DFT results

| Crystal | Symmetry | Functional | Result | measured |
|---|---|---|---|---|
| SbBO<sub>3</sub> | P2<sub>1</sub>/c | HSE06 | theoretical direct band gap 5.26 eV | - |
| TiO2(B) | C2/m | HSE06 | theoretical direct band gap 4.55 eV | TiO2 (anatase, I41/amd): smallest direct gap 3.5 eV |
| Ag<sub>4</sub>SbSe<sub>4</sub>Br | I-4 | HSE06 | theoretical direct band gap 1.35 eV | - |
| GaInZnSe<sub>4</sub> | I-4 | r²SCAN | theoretical direct band gap 1.48 eV | - |
| VTlK<sub>2</sub>O<sub>4</sub> | I-42m | HSE06 | theoretical direct band gap 3.98 eV | - |
| NbCsS<sub>2</sub> | P6<sub>3</sub>/mmc | HSE06+D3 | theoretical direct band gap 1.57 eV; mass density 5.72 g/cm^3; energy above the lowest-energy combination of other phases 59 meV atom⁻¹ | - |
| GaZn<sub>2</sub>CuS<sub>4</sub> | Pmn2<sub>1</sub> | HSE06 | theoretical direct band gap 2.73 eV | - |
| OsSnS | Pmn2<sub>1</sub> | HSE06 | theoretical direct band gap 1.62 eV | - |
| MoSe<sub>2</sub> | P-6m2 | HSE06+D3 | theoretical direct band gap 2.13 eV; mass density 6.79 g/cm^3; energy above the lowest-energy combination of other phases 51 meV atom⁻¹ | MoSe2 (P63/mmc): smallest direct gap 1.55 eV (single crystal, 300 K, A exciton transition energy, exciton binding not added, piezoreflectance); MoSe2 (hexagonal, P63/mmc): density 6.9 g/cm³ (298 K) |
| AlAgSiTe<sub>4</sub> | I-4 | r2SCAN+rVV10 | theoretical direct band gap 1.92 eV | - |
| Ag2La2Ti3O10 | I4/mmm | PBE | theoretical direct band gap 2.13 eV | - |
| BiSiTe<sub>3</sub> | R-3 | HSE06 | theoretical direct band gap 1.24 eV | band gap 0.25 eV (infrared absorption edge) |
| La<sub>2</sub>PH<sub>3</sub> | P-3m1 | r2SCANh | theoretical direct band gap 2.13 eV; mass density 5.28 g/cm^3; energy above the lowest-energy combination of other phases -34 meV atom⁻¹ | - |
| HgBiO<sub>2</sub>Br | C2/c | HSE06 | theoretical direct band gap 3.00 eV | - |
| chalcopyrite AlAgS<sub>2</sub> | - | r2SCANh | theoretical direct band gap 3.20 eV; mass density 3.89 g/cm^3; energy above the lowest-energy combination of other phases -87 meV atom⁻¹ | band gap 3.13 eV (single crystal, room-temperature gap), density 3.94 g/cm³ (chalcopyrite) |
| PdRb<sub>2</sub>BrF<sub>3</sub> | Amm2 | HSE06 | theoretical direct band gap 2.99 eV | - |
| TeI<sub>2</sub>Br | C2/m | r2SCAN+D4 | theoretical direct band gap 2.28 eV | - |
| NbTl<sub>3</sub>Se<sub>4</sub> | I-43m | HSE06 | theoretical direct band gap 2.61 eV | - |
| BaLi<sub>4</sub>Te<sub>3</sub> | P4/mmm | HSEsol | theoretical direct band gap 2.04 eV; mass density 4.46 g/cm^3; energy above the lowest-energy combination of other phases 22 meV atom⁻¹ | - |
| half-Heusler PtScSb | - | HSE06+D3 | theoretical direct band gap 1.79 eV; mass density 9.90 g/cm^3 | - |
| PdNiK<sub>2</sub>F<sub>6</sub> | Pmn2<sub>1</sub> | r2SCAN+U | theoretical direct band gap 2.14 eV | - |
| Cu2InAlTe4 | I-4 | HSE06 | theoretical direct band gap 1.55 eV | - |
| Ra2MgPoO6 | Fm-3m | HSE06 | theoretical direct band gap 1.79 eV | - |
| AuBa<sub>2</sub>P | R-3m | HSE06 | theoretical direct band gap 1.19 eV | - |